First-principles data

| Compound | Symmetry | System | experiment | Theory | Volume [Å³ per atom] |
|---|---|---|---|---|---|
| Ti4Te5 | C2/m | - | - | r²SCAN+rVV10 | 24.6 |
| Na3HgF6 | R3 | - | - | r²SCAN+SOC | 14.2 |
| K₄O₅Pu | P1̄, #2 | - | - | r2SCAN meta-GGA | 17.7 |
| GaLaO₃ | Imma, #74 | - | GaLaO3 (Pnma): volume 11.74 Å³/atom (diffraction) | HSEsol | 11.4 |
| Ti3Ru3AsP2 | P-6 | - | - | r²SCAN+rVV10 | 13.9 |
| La₂Pd₄SiSn₃ | P4̄m2, #115 | - | - | SevenNet-0 (machine-learned potential) | 22.1 |
| CuSe | P6₃mc, #186 | - | CuSe (P63/mmc): volume 19.31 Å³/atom (diffraction) | r2SCAN meta-GGA | 20.1 |
| HfZrC | Pmn21 | - | - | r2SCAN meta-GGA | 16.8 |
| MoTa₅ | Cmmm, #65 | at p = 8 GPa | - | r2SCAN meta-GGA | 17.0 |
| Au₂CeIn | Fm3̄m, #225 | - | volume 22.28 Å³/atom (diffraction) | r2SCAN meta-GGA | 22.6 |
| AsCs₅I₃K | P2₁/c, #14 | - | - | r²SCAN+rVV10 | 51.5 |
| W2Ru7Ir | P3m1 | - | - | DFT (PBEsol) | 13.9 |
| half-Heusler ZrNiGe | F-43m | - | - | r2SCAN meta-GGA | 16.7 |
| Ir₄Sn₃Y₂Zn | P4̄m2, #115 | - | - | r2SCAN meta-GGA | 20.2 |
| Ba₂Cu₂MnO₂Se₂ | I4/mmm, #139 | - | - | r2SCAN meta-GGA | 18.8 |
| PdCu3Sb2 | P4mm | - | - | r2SCAN meta-GGA | 16.6 |
| La2Zn3Cd | P-6m2 | - | - | DFT (PBEsol) | 22.5 |
| GaMo₄Se₄Te₄ | F4̄3m, #216 | - | volume 23.03 Å³/atom (diffraction) | r2SCAN meta-GGA | 23.8 |
| C4H8AgN3S | P21/m | - | - | r²SCAN+rVV10 | 10.6 |
| HfIr₆Sc₅ | Immm, #71 | - | - | r2SCAN meta-GGA | 16.8 |
| Hf2NiP2 | P63/mmc | - | - | r2SCAN meta-GGA | 15.5 |
| Fe7Ti3O15 | Cc | - | - | r²SCAN+U | 10.4 |
| AsBa₂In₂P₃Sr | Cm, #8 | - | - | HSE06 hybrid DFT | 28.7 |
| AuBaSn | P6₃/mmc, #194 | (112̄0) in-plane biaxial strain of -0.75% | - | DFT (PBEsol) | 30.5 |
| BaHgSe₂ | Pmc2₁, #26 | - | volume 30.76 Å³/atom (153 K, diffraction) | RPBE | 34.3 |
| In₂Si₀.₂Ge₁.₈O₇ | C2/m, #12 | random mixed crystal | - | r2SCAN meta-GGA | 12.8 |
| NaScO2 | P63/mmc | - | NaScO2 (R-3m): volume 11.77 Å³/atom (diffraction) | DFT (PBEsol) | 11.7 |
| PbOs2O6 | P-31m | - | - | r2SCAN meta-GGA | 14.0 |
| Cu₁₅GeZn₄ | P4/mmm, #123 | - | - | r2SCAN meta-GGA | 12.0 |
| C₁₂H₁₂N₈NiO | P1̄, #2 | - | - | r²SCAN+rVV10 | 10.4 |
| NiScZn₂ | Cmcm, #63 | - | - | r2SCAN meta-GGA | 15.1 |
| Ba₂CeF₈ | C2/m, #12 | - | - | r2SCAN meta-GGA | 15.6 |